Experimental results

formula, source, cell volume V [Å³]
"Sr4Mn3O10 (Cmce, Z = 4, 293 K, diffraction)", lab-measured, 855.3
"Al2W5O16 (I4/mmm, 46 atoms per cell, diffraction)", lab-measured, 555.5
"C8H12NiS4 (P-1, 25 atoms per cell, 293 K, diffraction)", lab-measured, 287.3
"Tb2Ni3Si5 (Ibam, Z = 4, polycrystal, 25 K, neutron powder diffraction just above the Néel point)", lab-measured, 598.3
"V2CoH4C4N2O6 (C2/c, Z = 4, 293 K, diffraction)", lab-measured, 834.8
"HoH6S2NO9 (P21/c, 76 atoms per cell, 296 K, diffraction)", lab-measured, 765.2
"Sr3TaAs3O (Pnma, 32 atoms per cell, 293 K, diffraction)", lab-measured, 886.4
"Hf (HCP, P63/mmc, 2 atoms per cell)", lab-measured, 44.39